Compound, Space group, Case, lab value, Method, Remark, Result
Ga2TeSe, R-3m, -, -, optB86b-vdW, doubtful: it includes the strain energy of another functional's geometry, formation energy -0.3 eV/atom
beryllium oxide (BeO), I4/m, -, BeO (P63mc): volume = 6.90 Å³/atom (diffraction), r2SCAN meta-GGA, -, volume 8 Å³/atom
LaTiP2O8, C2, "N-on-O substitution (NO) (site 4 of 4), substituted fraction x = 1/32", -, HISS, -, calculated gap between filled and empty levels 3.867 eV; net spin moment of the cell 3 μB; largest spin moment on one atom 0.765 μB
TaW3, Immm, +2% biaxial strain in the (001) plane, -, PET-OMAD-S (machine-learned potential), -, lowest optical phonon at the zone centre (negative if imaginary) 144.0 cm⁻¹
AuAl2S3I, Cm, -, -, DFT-LDA, -, electron effective mass 0.20 m_e
FeCoIrGa, F-43m, -, -, r2SCAN meta-GGA, "metallic, and in good metals electrons carry most of the heat", bulk over shear modulus 2.61; longitudinal sound speed 5.23 km/s; transverse sound speed 2.63 km/s; mean sound speed 2.95 km/s; Debye temperature 376 K; minimum lattice thermal conductivity 1.1 W/(m K)
MgPbHg2Te4, I-42m, -, -, r2SCAN meta-GGA, -, volume 38 Å³/atom
Ca2AuSb, Fm-3m, N-on-Sb substitution (NSb), -, r2SCAN+rVV10 with HSE06 band edges, -, transition level above valence band (0/-1) 0.18 eV; transition level below conduction band (0/-1) 0.18 eV
Ca3Cu3(AsO4)4, P21/c, -, -, r2SCAN meta-GGA, -, magnetic moment 0.0 μB/atom
Tl3PuSb2S6, P-1, -, -, HSE06 hybrid DFT, -, calculated least direct gap 1.82 eV
ScVF6, Fm-3m, -, -, PET-OMat-S (machine-learned potential), -, bulk modulus 96 GPa
SrYPt2, Pmn21, -, -, r2SCAN meta-GGA, -, permittivity at 633 nm (ε1) 2.6; permittivity at 633 nm (ε2) 18
CaPtBi2, P4/nmm, -, -, r2SCAN+rVV10, -, states at the Fermi level 0.41 per eV per atom
NbGe2, P6222, -, -, r2SCAN meta-GGA, -, colour CIELAB (L*) 81; colour CIELAB (a*) 1; colour CIELAB (b*) 1; colour CIELAB (C*) 1
W2IrRu, P4/mmm, -, -, HSEsol, -, lowest optical phonon at the zone centre (negative if imaginary) 108.3 cm⁻¹
lead fluoride sulfate (Pb2(SO4)F2), C2/c, F vacancy (VF), -, r2SCAN with HSE06 band edges, further charges may be stable, emission width at 300 K (hole capture at charge -1) 0.56 eV
boron carbide (B4C), Cm, n-type carriers, -, r2SCAN + SOC, -, Seebeck coefficient at 900 K (doping 1e+18 per cm³) -752 μV/K; Seebeck coefficient at 900 K (doping 1e+19 per cm³) -554 μV/K; Seebeck coefficient at 900 K (doping 1e+20 per cm³) -357 μV/K; Seebeck coefficient at 900 K (doping 1e+21 per cm³) -173 μV/K
CaCo2SiP, I4mm, -, -, r2SCAN meta-GGA, -, interband ε2 (3 eV) 12; interband ε2 (5 eV) 7.1
Ca[B(OH)4]2·2H2O, P2/c, -, "refractive index = 1.498 (hexahydroborite, at 589 nm, least principal value)", HSE06 hybrid DFT, -, electronic permittivity 2.31; refractive index 1.52; birefringence 0.013; reflectance below the gap 0.043; electronic polarisability 14.1 Å³ per formula unit
La2CrIr3As4, P-4m2, -, -, r2SCAN meta-GGA, -, "sizes of spin moments (with spin-orbit coupling, Cr) 3.16 μB"
Lu2Rh5B4, Fmmm, -, -, r2SCAN meta-GGA, -, density of states within about 0.4 eV of the Fermi level 0.294 states/eV per atom
CClN, Pmmn, under 3 GPa, "CClN (Pmmn) at ambient pressure: highest zone-centre phonon = 2210 cm⁻¹ (polycrystal, 78 K, Raman)", r2SCAN+D3(BJ), without LO-TO splitting, highest zone-center phonon 2278 cm-1
ZnIn3, Pnma, -, -, r2SCAN meta-GGA, -, colour CIELAB (L*) 95; colour CIELAB (a*) 0.00; colour CIELAB (b*) 1; colour CIELAB (C*) 1
film of zinc oxide (10-10) [P63mc] on zinc orthostannate (101) [Imma] [spinel (111)], -, -, -, r2SCAN+rVV10, -, work of separation 1.86 J/m²; shortest distance across 1.86 Å; interface dipole 0.60 eV